Q: What does HSE06+D3(BJ) give for a two-dimensional crystal of monoclinic MoWTaSe6 [#8] (1-layer-thick film) (remark: doubtful: it includes the strain energy of another functional's geometry)?
A: The formation energy per atom is -0.6 eV atom⁻¹.

Q: What does r²SCAN give for tetragonal Ag5PO4Te [#129]?
A: The modulus of rigidity is 19.3 GPa, the E-modulus is 52.7 GPa, the ν is 0.37, the theoretical density is 7.02 g/cc, the bulk modulus −V(∂P/∂V) is 66.6 GPa and the universal elastic anisotropy index is 1.2.

Q: What does r²SCAN give for orthorhombic GaAu6Ba2Ge [#71]?
A: The n(Ba 5p) per atom summed over filled states is 6.0, the occupied Ba 5p band center relative to the Fermi level is -14.30 eV, the n(Au 5d) per atom summed over filled states is 9.7, the occupied Au 5d band center relative to the Fermi level is -4.68 eV, the n(Ga 4s) per atom summed over filled states is 1.3 and the occupied Ga 4s band center relative to the Fermi level is -7.59 eV.

Task: estimate the r²SCAN result for orthorhombic FeHfP [#62].
Answer: hafnium electric field gradient (V_zz) -5.01 ×10²¹ V/m², asymmetry parameter η of the Hf EFG tensor 0.48, Hf quadrupolar coupling magnitude 409 MHz, highest Hf NQR frequency 85.5 MHz, iron electric field gradient (V_zz) -0.72 ×10²¹ V/m² and asymmetry parameter η of the Fe EFG tensor 0.05

Q: What does optB88-vdW give for rocksalt hafnium mononitride (+1.6% strain applied along the [111] axis)?
A: The average volume per atom is 12 Å3/atom.
As measured, unstrained HfN (Fm-3m) has a volume of 11.53 Å³/atom (diffraction).

Q: What does PET-OMAD-S+D3(BJ) (machine-learned potential) give for orthorhombic mercury(II) fluoride [#62]?
A: The average volume per atom is 13 Å3/atom.
In experiments on HgF2 (Fm-3m), the volume is 14.17 Å³/atom (diffraction).

Task: estimate the LDA result for Au2SnGeAs2 [P1] (remark: doubtful: it includes the strain energy of another functional's geometry).
Answer: formation energy referenced to the C2 phases of AuSnAs and AuGeAs 10.82 meV/atom

Task: estimate the r²SCAN result for orthorhombic Rh5NiTi2 [#55].
Answer: reflectance (λ = 450 nm) 72 %, reflectance (λ = 550 nm) 63 %, reflectance (λ = 633 nm) 65 % and reflectance (λ = 650 nm) 65 %

Q: What does r²SCAN + SOC give for holes in monoclinic zirconium(IV) molybdate [#15]?
A: The largest ratio of power factor to scattering time at 300 K is 14 ×10¹⁰ W/(m K² s), the largest ratio of power factor to scattering time at 600 K is 18 ×10¹⁰ W/(m K² s) and the largest ratio of power factor to scattering time at 900 K is 18 ×10¹⁰ W/(m K² s).

Q: What does r²SCAN + SOC give for cubic Rh2CaO4 [#227] (remark: The undoped crystal's own electrons and holes change the coefficient by 10 μV/K or more up to 10¹⁸ per cm³ at 900 K, and the second set's often at heavier doping and lower temperature too. Those values hang on the gap, and on giving electrons and holes the same relaxation time. r2SCAN usually makes a gap too narrow. HSE06 gives these bands a gap of 3.12 eV)?
A: The σ/τ at zero doping and T = 900 K is 0.0013 ×10¹⁸ per Ω m s.

Task: estimate the derived from r²SCAN and from diffusion Monte Carlo on cohesion (with LDA's fixed nodes) result for orthorhombic Ba2SeO5 [#62].
Answer: cohesive energy density (CED) from diffusion quantum Monte Carlo 0.291 eV/Å³

Q: What does r²SCAN+rVV10 give for monoclinic PtGeO4 [#12] (300 K)?
A: The lattice thermal conductivity κ_L in the a direction is 23 W/m-K, the lattice thermal conductivity κ_l in the b direction is 100 W/m-K and the lattice thermal conductivity κ_l in the c direction is 75 W/m-K.

Task: estimate the r²SCAN result for Y7Pt3 [P63mc].
Answer: magnetization M 0.3 μB/atom

Q: What does r²SCAN give for orthorhombic PdBaSi2 [#59]?
A: The single-crystal elastic constant C44 is 39.3 GPa, the single-crystal elastic constant C55 is 8.1 GPa and the single-crystal elastic constant C66 is 41.4 GPa.

Task: estimate the r²SCAN with HSE06 band edges result for indium-site vanadium in monoclinic Mo2InBi3O12 [#15].
Answer: number of unpaired electrons per defect of charge +2 0.00, number of unpaired electrons per defect of charge +1 1 and number of unpaired electrons per defect of charge 0 2

Task: estimate the r²SCAN with HSE06 band edges result for Ge vacancy in Cu2CdGeSe3S [Cm].
Answer: number of unpaired electrons per defect of charge +2 0.00, number of unpaired electrons per defect of charge 0 0.00 and number of unpaired electrons per defect of charge -1 1

Task: estimate the r²SCAN result for cubic AlCuPtZr [#216].
Answer: bulk modulus B_0 167 GPa

Task: estimate the PET-MAD-S 1.6 (machine-learned potential) result for monoclinic Zn2Ba3P4 [#12].
Answer: bulk modulus B_0 48 GPa

Q: What does r²SCAN + SOC give for electron carriers in orthorhombic Sn4CaSe5 [#71] (remark: The undoped crystal's own electrons and holes change the coefficient by 10 μV/K or more up to 10¹⁸ per cm³ at 300 K, up to 10¹⁹ at 600 K and up to 10²⁰ at 900 K, and the second set's often at heavier doping and lower temperature too. Those values, of which some even have their sign reversed, hang on the gap, and on giving electrons and holes the same relaxation time. r2SCAN usually makes a gap too narrow. HSE06 gives these bands a gap of 0.23 eV)?
A: The S (300 K, doping 1e+18 cm⁻³) is -275 μV K⁻¹, the S (300 K, doping 1e+19 cm⁻³) is -205 μV K⁻¹, the S (300 K, doping 1e+20 cm⁻³) is -89 μV K⁻¹ and the S (300 K, doping 1e+21 cm⁻³) is -35 μV K⁻¹.

Q: What does r²SCAN give for orthorhombic Ti2Zn3O7 [#36]?
A: The Zn phonon band center is 165 cm⁻¹, the Ti phonon band center is 290 cm⁻¹ and the O phonon band center is 428 cm⁻¹.

Task: estimate the r²SCAN result for monoclinic OsAg3I2F6 [#12].
Answer: maximum spin moment within an atomic sphere 1.40 Bohr magnetons

Task: estimate the r²SCAN result for orthorhombic PtLaCa2 [#63].
Answer: mean atoms-in-molecules (AIM) basin volume for Ca 18.8 Å^3, mean atoms-in-molecules (AIM) basin volume for La 46.1 Å^3 and mean atoms-in-molecules (AIM) basin volume for Pt 44.9 Å^3

Task: estimate the r²SCAN+rVV10 shifted to the HSE06 gap result for AgRuF7 [P21/c].
Answer: n_∞ 2.00, clamped-ion dielectric permittivity ε(∞) 3.98, index of refraction at 589 nm 2.22, long-wavelength birefringence 0.408, birefringence value (Δn) at λ = 589 nm 0.747 and direct optical absorption onset E_onset at 1 μm⁻¹ 2.67 eV

Q: What does HSE06 + SOC give for holes in tetragonal GaMg2AgTe4 [#121]?
A: The S (600 K, doping 1e+18 cm⁻³) is 592 μV K⁻¹, the S (600 K, doping 1e+19 cm⁻³) is 396 μV K⁻¹, the S (600 K, doping 1e+20 cm⁻³) is 213 μV K⁻¹ and the S (600 K, doping 1e+21 cm⁻³) is 76 μV K⁻¹.

Task: estimate the HSE06 + SOC result for holes in Ge2Sb2Te5 [Cm].
Answer: largest ratio of power factor to scattering time at 300 K 14 ×10¹⁰ W/(m K² s), largest ratio of power factor to scattering time at 600 K 39 ×10¹⁰ W/(m K² s) and largest ratio of power factor to scattering time at 900 K 55 ×10¹⁰ W/(m K² s)

Q: What does HSE give for rhombohedral CuLiF2 [#166]?
A: The theoretical min. direct gap is 4.65 eV and the theoretical E_gap with SO coupling is 3.61 eV.

Task: estimate the r²SCAN+rVV10 result for SnGeOF2 [C2/m] (at 300 K).
Answer: median mean free path of heat carriers 12 nm, κ-weighted median phonon speed 1.7 km/s and median relaxation time of heat-carrying phonons 6.7 ps

Task: estimate the MACE-MPA-0 (machine-learned potential) result for half-Heusler NiTiSb.
Answer: average volume per atom 17 Å3/atom
In the lab, it shows a volume of 16.92 Å³/atom (diffraction).

Task: estimate the HSE result for monoclinic InBiLi4O6 [#5].
Answer: theoretical min. direct gap 3.58 eV, theoretical E_gap with SO coupling 3.44 eV and theoretical minimum vertical band gap in the presence of SOC 3.61 eV

Task: estimate the r²SCAN result for orthorhombic VCuAgO4 [#62].
Answer: effective mass of electrons 29.00 m_e

Task: estimate the r²SCAN result for monoclinic NbLaBa2O6 [#12].
Answer: lattice parameter a 10.53 Å, lattice constant b 6.089 Å, unit-cell edge length c 6.168 Å, theoretical density 6.191 g/cc, average nearest-neighbour interatomic distance 2.181 Å and lattice angle β of the conventional cell 125.1 degrees

Q: What does r²SCAN + SOC give for tetragonal Hg2GeS4 [#121]?
A: The energy separation of the spin-split valence bands is 2 meV, the conduction-band spin splitting is 0.00 meV and the spin-splitting strength α in the conduction band is 0.12 eV Å.